formula & space group & measured & method & result \\
\hline
AlGaOs & No. 43 & - & r²SCAN & shear modulus 120 GPa; Young's modulus 302 GPa \\
As4BeMgSn2 & No. 121 & - & r2SCAN+rVV10 & shear modulus 34 GPa; Young's modulus 86 GPa \\
AlMoO4 & Cmmm & - & r2SCAN+U & shear modulus 130 GPa; Young's modulus 331 GPa \\
GdIn2Ni9 & No. 127 & - & r²SCAN & shear modulus 68.8 GPa; Young's modulus 180 GPa; Poisson ratio 0.31; density 9.42 g/cm³; hydrostatic bulk modulus 155 GPa; universal anisotropy index 0.12 \\
AuTa2S6 & C2/m & - & r2SCAN+rVV10 & shear modulus 26.9 GPa; Young's modulus 68.1 GPa; Poisson ratio 0.26; density 6.97 g/cm³; hydrostatic bulk modulus 33.4 GPa; universal anisotropy index 5.4 \\
Ge3Ru2Tm3 & No. 63 & - & r²SCAN & shear modulus 64.9 GPa; Young's modulus 164 GPa; Poisson ratio 0.27; density 9.99 g/cm³; hydrostatic bulk modulus 117 GPa; universal anisotropy index 0.14 \\
Co2ErSi2 & No. 139 & - & r²SCAN & shear modulus 111 GPa; Young's modulus 271 GPa; Poisson ratio 0.22; density 8.01 g/cm³; hydrostatic bulk modulus 164 GPa; universal anisotropy index 0.16 \\
pyrite-type Se2Zn & No. 205 & - & r2SCAN+rVV10 & shear modulus 33 GPa; Young's modulus 86 GPa \\
BaCa8 & I4/mmm & - & r²SCAN & shear modulus 8.4 GPa; Young's modulus 21.4 GPa; Poisson ratio 0.28; density 1.86 g/cm³; hydrostatic bulk modulus 15.9 GPa; universal anisotropy index 2.5 \\
Cu3NbTe4 & P-42m & - & r2SCAN+rVV10 & shear modulus 20 GPa; Young's modulus 53 GPa \\
Co3GaY2 & No. 166 & - & r²SCAN & shear modulus 46 GPa; Young's modulus 120 GPa \\
Al3Hf2Mg & No. 194 & - & r²SCAN & shear modulus 80.8 GPa; Young's modulus 195 GPa; Poisson ratio 0.21; density 7.12 g/cm³; hydrostatic bulk modulus 111 GPa; universal anisotropy index 0.05 \\
Mg2N2Zn & No. 139 & - & r²SCAN & shear modulus 31 GPa; Young's modulus 84 GPa \\
AsFe2Mn2Se2 & No. 129 & - & r²SCAN & shear modulus 37 GPa; Young's modulus 97 GPa \\
C14H9IN2 & No. 2 & - & r2SCAN+rVV10 & shear modulus 4.3 GPa; Young's modulus 11.6 GPa; Poisson ratio 0.35; density 1.91 g/cm³; hydrostatic bulk modulus 11.7 GPa; universal anisotropy index 3.0 \\
C12H14CaN8 & No. 14 & - & r2SCAN+rVV10 & shear modulus 6.6 GPa; Young's modulus 17.4 GPa; Poisson ratio 0.33; density 1.47 g/cm³; hydrostatic bulk modulus 16.9 GPa; universal anisotropy index 1.4 \\
WMoCr4 & F-43m & - & r²SCAN & shear modulus 68.4 GPa; Young's modulus 190 GPa; Poisson ratio 0.39; density 10.5 g/cm³; hydrostatic bulk modulus 284 GPa; universal anisotropy index 3.3 \\
Al2BaGeO6 & No. 15 & - & r²SCAN & shear modulus 30.3 GPa; Young's modulus 75.9 GPa; Poisson ratio 0.25; density 4.25 g/cm³; hydrostatic bulk modulus 25.7 GPa; universal anisotropy index 6.9 \\
GaZr2 & No. 140 & - & r²SCAN & shear modulus 58.2 GPa; Young's modulus 149 GPa; Poisson ratio 0.28; density 6.86 g/cm³; hydrostatic bulk modulus 112 GPa; universal anisotropy index 0.54 \\
RhSr2 & No. 225 & - & r²SCAN & shear modulus 12.1 GPa; Young's modulus 32.5 GPa; Poisson ratio 0.34; density 4.78 g/cm³; hydrostatic bulk modulus 33.5 GPa; universal anisotropy index 7.0 \\
CGeMn2SiY2 & No. 8 & - & r²SCAN & shear modulus 63.7 GPa; Young's modulus 157 GPa; Poisson ratio 0.23; density 5.64 g/cm³; hydrostatic bulk modulus 96.2 GPa; universal anisotropy index 0.87 \\
Bi4CaPd3Sr2 & No. 115 & - & r2SCAN+rVV10 & shear modulus 17.2 GPa; Young's modulus 47.2 GPa; Poisson ratio 0.37; density 8.39 g/cm³; hydrostatic bulk modulus 59.8 GPa; universal anisotropy index 0.18 \\
C14 Laves phase TiFe2 & P63/mmc & bulk modulus 193 GPa (powder, energy-dispersive XRD in diamond anvil cell) & r²SCAN & shear modulus 86.8 GPa; Young's modulus 217 GPa; Poisson ratio 0.25; density 6.64 g/cm³; hydrostatic bulk modulus 146 GPa; universal anisotropy index 0.14 \\
Ba6N6ORu2 & No. 148 & - & r²SCAN & shear modulus 28.6 GPa; Young's modulus 73.7 GPa; Poisson ratio 0.29; density 5.79 g/cm³; hydrostatic bulk modulus 56.8 GPa; universal anisotropy index 0.47 \\